PBEsol+U predicts that Sr2Ru7O18 (P-1, triclinic) has a frequency of the most intense IR-active phonon of 572 cm⁻¹, an intensity of the strongest IR band of 3678 km/mol, a combined IR intensity of all vibrational modes of 33243 km/mol and a frequency of the highest polar LO mode of 777 cm⁻¹. r2SCAN gives half-Heusler ZrNiSn a theoretical direct band gap with SOC of 1.03 eV. When it is measured, the smallest direct gap is 1.0 eV (half-Heusler, single crystal, optical reflectivity with Kramers-Kronig analysis). r2SCAN+rVV10 predicts that Rb2Se3(010) on SrO(100) has a work of separation of 0.380 J m-2, a minimum atom–atom distance between film and substrate of 2.85 angstrom and a dipole potential step across the interface of -0.435 eV. MACE-MPA-0 (machine-learned potential) predicts that ZrFe4Co (R3m, rhombohedral) has a B_0 of 164 GPa.